Computed values

Ru2La2Ge in No. 15
functional: r2SCAN
E above hull: 47 meV/atom
crystal binding energy relative to isolated atoms: 5.36 eV/atom
N(EF): 0.35 per eV per atom
bare electronic specific heat coefficient γ: 4.15 mJ/(mol K²)
ρ_calc: 8.39 g cm⁻³

Be3Cd4Si3O12Se in No. 218
functional: r2SCAN
isochoric molar heat capacity at 50 K: 78 J/(mol K)
isochoric molar heat capacity at 100 K: 168 J/(mol K)
isochoric molar heat capacity at 200 K: 294 J/(mol K)
isochoric molar heat capacity at 298 K: 382 J/(mol K)
isochoric molar heat capacity at 600 K: 504 J/(mol K)
isochoric molar heat capacity at 1000 K: 545 J/(mol K)

Ni2PtCo3 in No. 156
functional: PBEsol+DMFT
γel: 112.14 mJ/(mol K²)

Ba2Pd3ZnGa4 in P-4m2
functional: r2SCAN
E above hull: 56 meV/atom
crystal binding energy relative to isolated atoms: 3.53 eV/atom
N(EF): 0.53 per eV per atom
bare electronic specific heat coefficient γ: 12.5 mJ/(mol K²)
ρ_calc: 7.26 g cm⁻³

AgNi9Ta2 in No. 123
functional: r2SCAN
E above hull: 71 meV/atom
crystal binding energy relative to isolated atoms: 5.21 eV/atom
N(EF): 0.26 per eV per atom
bare electronic specific heat coefficient γ: 7.2 mJ/(mol K²)
ρ_calc: 11.48 g cm⁻³
formation energy with SOC: -0.161 eV/atom

polarite (BiPbPd2)
functional: r2SCAN
E above hull: 16 meV/atom
crystal binding energy relative to isolated atoms: 3.60 eV/atom
N(EF): 0.36 per eV per atom
bare electronic specific heat coefficient γ: 3.44 mJ/(mol K²)
ρ_calc: 12.34 g cm⁻³
formation energy with SOC: -0.226 eV/atom

GaCoSc2 in No. 123
functional: r2SCAN
E above hull: 0.0 meV/atom
crystal binding energy relative to isolated atoms: 4.44 eV/atom
N(EF): 0.40 per eV per atom
bare electronic specific heat coefficient γ: 3.80 mJ/(mol K²)
ρ_calc: 5.25 g cm⁻³

Ta3W4 in I4/mmm
functional: r2SCAN
E above hull: 17 meV/atom
crystal binding energy relative to isolated atoms: 8.06 eV/atom
N(EF): 0.51 per eV per atom
bare electronic specific heat coefficient γ: 8.40 mJ/(mol K²)
ρ_calc: 18.19 g cm⁻³
formation energy with SOC: -0.094 eV/atom

Ta5N6 in P63/mcm
functional: r2SCAN
equilibrium volume at room temperature: 11.12 Å³ per atom
density at room temperature: 13.42 g cm⁻³
bulk modulus without zero-point or thermal effects: 309 GPa
bulk modulus of elasticity at 0 K: 303 GPa
bulk modulus of elasticity at room temperature: 300 GPa
heat capacity Cp at room temperature: 208 J/(mol K)
lab value: volume = 10.92 Å³/atom (diffraction), bulk modulus = 287 GPa (powder, synchrotron XRD in a diamond anvil cell to 41 GPa)

Au3MoV12 in No. 47
functional: r2SCAN
E above hull: 22 meV/atom
crystal binding energy relative to isolated atoms: 4.59 eV/atom
N(EF): 1.09 per eV per atom
bare electronic specific heat coefficient γ: 41.0 mJ/(mol K²)
ρ_calc: 9.44 g cm⁻³
formation energy with SOC: -0.120 eV/atom

Pu2PaTl3S6 in No. 12
functional: r2SCAN+rVV10
E above hull: 54 meV/atom
crystal binding energy relative to isolated atoms: 4.78 eV/atom
N(EF): 0.64 per eV per atom
bare electronic specific heat coefficient γ: 18.0 mJ/(mol K²)
ρ_calc: 7.83 g cm⁻³
formation energy with SOC: -1.408 eV/atom

BiInAu in No. 12
functional: r2SCAN+rVV10
E above hull: 38 meV/atom
crystal binding energy relative to isolated atoms: 3.14 eV/atom
N(EF): 0.34 per eV per atom
bare electronic specific heat coefficient γ: 2.37 mJ/(mol K²)
ρ_calc: 11.15 g cm⁻³
formation energy with SOC: -0.140 eV/atom

HoNiGe2 in Cmcm
functional: PBEsol+DMFT
γel: 4.204 mJ/(mol K²)

Sn2Y6AsTe3 in No. 12
functional: r2SCAN+rVV10
E above hull: 11 meV/atom
crystal binding energy relative to isolated atoms: 5.08 eV/atom
N(EF): 0.21 per eV per atom
bare electronic specific heat coefficient γ: 6.0 mJ/(mol K²)
ρ_calc: 5.91 g cm⁻³
formation energy with SOC: -1.449 eV/atom

SnFe2MgO6 in No. 146
functional: r2SCAN+U
phonon entropy at 50 K: 6 J/(mol K)
phonon entropy at 100 K: 30 J/(mol K)
phonon entropy at 200 K: 100 J/(mol K)
phonon entropy at 298 K: 167 J/(mol K)
phonon entropy at 600 K: 316 J/(mol K)
phonon entropy at 1000 K: 437 J/(mol K)

VThO4 in No. 141
functional: harmonic phonons (r2SCAN, with PBEsol+U's Born charges)
band-edge frequency ratio f_upper/f_lower of the first phononic bandgap calculated with r2SCAN (1 if no gap exists): 1.03
zero-point energy (r2SCAN): 63.2 meV/atom
r2SCAN vibrational entropy at 298 K: 132.6 J/(mol K)
harmonic phonon specific heat Cph at 298 K using the r2SCAN functional: 116.4 J/(mol K)

Pd3NiSc4 in No. 123
functional: r2SCAN
E above hull: 4 meV/atom
crystal binding energy relative to isolated atoms: 4.93 eV/atom
N(EF): 0.62 per eV per atom
bare electronic specific heat coefficient γ: 11.60 mJ/(mol K²)
ρ_calc: 6.69 g cm⁻³

FrCmCl4 in No. 2
functional: r2SCAN+rVV10
phonon entropy at 50 K: 1.06 k_B per atom
phonon entropy at 100 K: 2.31 k_B per atom
phonon entropy at 200 K: 4.07 k_B per atom
phonon entropy at 298 K: 5.20 k_B per atom
phonon entropy at 600 K: 7.24 k_B per atom
phonon entropy at 1000 K: 8.77 k_B per atom

BiLi6KO6 in No. 166
functional: r2SCAN
phonon entropy at 50 K: 14 J/(mol K)
phonon entropy at 100 K: 49 J/(mol K)
phonon entropy at 200 K: 141 J/(mol K)
phonon entropy at 298 K: 232 J/(mol K)
phonon entropy at 600 K: 440 J/(mol K)
phonon entropy at 1000 K: 609 J/(mol K)

InAuHf2 in No. 123
functional: r2SCAN
E above hull: 69 meV/atom
crystal binding energy relative to isolated atoms: 5.00 eV/atom
N(EF): 0.65 per eV per atom
bare electronic specific heat coefficient γ: 6.16 mJ/(mol K²)
ρ_calc: 13.76 g cm⁻³
formation energy with SOC: -0.379 eV/atom

Y3InO6 in Cmc21
functional: r2SCAN
phonon entropy at 50 K: 13 J/(mol K)
phonon entropy at 100 K: 51 J/(mol K)
phonon entropy at 200 K: 137 J/(mol K)
phonon entropy at 298 K: 210 J/(mol K)
phonon entropy at 600 K: 364 J/(mol K)
phonon entropy at 1000 K: 487 J/(mol K)

FeGa12 in Im-3
functional: PBEsol+DMFT
γel: 15.51 mJ/(mol K²)

MnGa4 in Im-3m, +4.5% shear strain between [110] and [001]
functional: PBEsol+DMFT
remark: not the ground state
γel: 18.600 mJ/(mol K²)
lab value: MnGa4 (Im-3m): Sommerfeld coefficient = 9.15 mJ/(mol K²) (at low temperatures, by relaxation calorimetry, on several crystals glued together)

Bi7Sb3 in No. 160
functional: r2SCAN+rVV10
E above hull: 12 meV/atom
crystal binding energy relative to isolated atoms: 2.62 eV/atom
N(EF): 0.09 per eV per atom
bare electronic specific heat coefficient γ: 2.1 mJ/(mol K²)
ρ_calc: 8.88 g cm⁻³
formation energy with SOC: 0.021 eV/atom